compound; symmetry; case; method; result; experiment
RhNiFeMo; I4̄m2, no. 119; -; r²SCAN; "CIELAB lightness L* 83; CIE 1976 a* coordinate 1; CIELAB b* -1; chroma (C*_ab) 2"; -
pseudo-hollandite Cr₅RbSe₈; -; -; r2SCAN shifted to the HSE06 gap; "zero-frequency electronic refractive index 3.28; electronic dielectric constant 10.8; index of refraction at 589 nm 3.32; long-wavelength refractive-index anisotropy 0.192; optical birefringence at 589 nm 0.622; E_onset (direct absorption, α = 1/μm) 1.24 eV"; -
CaNi2O4; C2/c; -; r2SCAN+U and HSE06; "electronic dielectric constant 5.72; ε_0 − ε_∞ 9.20; optical index n 2.39; birefringence 0.283; sub-bandgap reflectance 0.168; clamped-ion polarisability 11.3 Å³ per formula unit"; -
YTe₃; Cmcm, no. 63; -; r2SCAN+rVV10; "unscreened intraband plasma energy 5.96 eV; smallest principal Drude plasma energy ħω_p 0.62 eV; energy of the lowest plasmon mode 16.62 eV; −Re(ε)/Im(ε) at a wavelength of 633 nm 1.1; absorptance averaged over the solar spectrum in the opaque limit 42 %"; -
cotunnite-type PbBr₂; Pnma, no. 62; -; revTPSS; "length of lattice vector a 8.025 angstrom; b lattice parameter 4.752 angstrom; lattice constant c 9.677 angstrom"; a = 8.068, b = 4.767, c = 9.466 Å (on the paper's own axes)
Y3Al4Si6; P-3m1; -; r²SCAN; "plasma energy 3.90 eV; r.m.s. Fermi speed 6.36 ×10⁵ m/s; ρ_0 × λ 23.1 ×10⁻¹⁶ Ω m²; lowest plasma frequency ω_p 1.47 eV; largest intraband plasma frequency 4.66 eV; product of resistivity and electron mean free path along the most favourable axis 16.7 ×10⁻¹⁶ Ω m²"; -
Nd2Co3Al9; Cmcm; -; r²SCAN; "neodymium 5d occupation number per atom 2.7; barycentre of the filled part of the Nd 5d band referenced to the Fermi energy -2.26 eV; cobalt 3d occupation number per atom 8.0; barycentre of the filled part of the Co 3d band referenced to the Fermi energy -1.35 eV; aluminum 3p occupation number per atom 2.1; barycentre of the filled part of the Al 3p band referenced to the Fermi energy -3.15 eV"; -
WNb₂Te₆; C2/m, no. 12; -; r2SCAN+rVV10; "shear modulus 21.7 GPa; elastic modulus 54.7 GPa; negative ratio of transverse to axial strain 0.26; calculated density 7.80 g cm⁻³; modulus of hydrostatic compression 33.5 GPa; universal anisotropic index 2.6"; -
TlOsCl₆; R3̄m, no. 166; -; r2SCAN+rVV10; cell volume per atom 25.7 Å3/atom; -
Al₃Pd₁₂Nb; P4/mmm, no. 123; -; r²SCAN; "CIELAB lightness L* 84; CIE 1976 a* coordinate -1; CIELAB b* 4; chroma (C*_ab) 4"; -
HgCaF₄; P4/mmm, no. 123; -; r2SCAN+rVV10; magnetization M 0.00 μB/atom; -
Be₄RhNi₄Si; P4/m, no. 83; (310) face, spin-restricted; r²SCAN; work function Φ 5.06 eV; -